Simulation summary

According to PBEsol, Ag2GeTe3 (space group Cmc21) (-3% biaxial strain in the (100) plane) has a volume of 29.4 Å3/atom.

At the PBEsol level, tetragonal Ni3Ga (space group I4/mmm, #139) shows a volume of 11.0 Å3/atom.

At the r2SCAN level, antiperovskite Ti3TlC shows a volume of 15.3 Å3/atom.

At the r2SCAN level, monoclinic Ba3SrAg (space group P21/m, #11) shows a volume of 54.0 Å3/atom.

According to r²SCAN+rVV10, orthorhombic KNa2AlP2 (space group Ibam, #72) has a volume of 24.8 Å3/atom.

According to PET-OMat-S (machine-learned potential), trigonal GaAl5N6 (space group P3m1, #156) has a volume of 10.8 Å3/atom.

At the r2SCAN level, monoclinic Mg5InAl (space group C2/c, #15) shows a volume of 22.2 Å3/atom.

At the r²SCAN+rVV10 level, tetragonal TiZn4 (space group I4/m, #87) (no spin) shows a volume of 14.5 Å3/atom.

At the r2SCAN level, Cs2Mo3O10 (space group C2/c) shows a volume of 19.5 Å3/atom.

Experimentally, Nb3Te4 (P63/m) has a volume of 25.69 Å³/atom (diffraction). According to r²SCAN+rVV10, hexagonal Nb3Te4 (space group P63/m, #176) has a volume of 26.0 Å3/atom.

At the MACE-MPA-0 (machine-learned potential) level, tetragonal Cu2CoGaSe4 (space group I-42m, #121) shows a volume of 21.7 Å3/atom.

According to r²SCAN+rVV10, rhombohedral CsAg2SbCl6 (space group R3, #146) has a volume of 28.1 Å3/atom.

At the r2SCAN level, orthorhombic Ca2Pt2Hg (space group Immm, #71) shows a volume of 22.3 Å3/atom.

At the r2SCAN level, NbVN2 (space group Pmm2) (3 + 3 superlattice) shows a volume of 9.7 Å3/atom.

According to MS0, tetragonal Li2RaGeSe4 (space group I-42m, #121) has a volume of 26.7 Å3/atom.

According to r2SCAN, CuAgAuZn (space group F-43m) has a volume of 14.9 Å3/atom.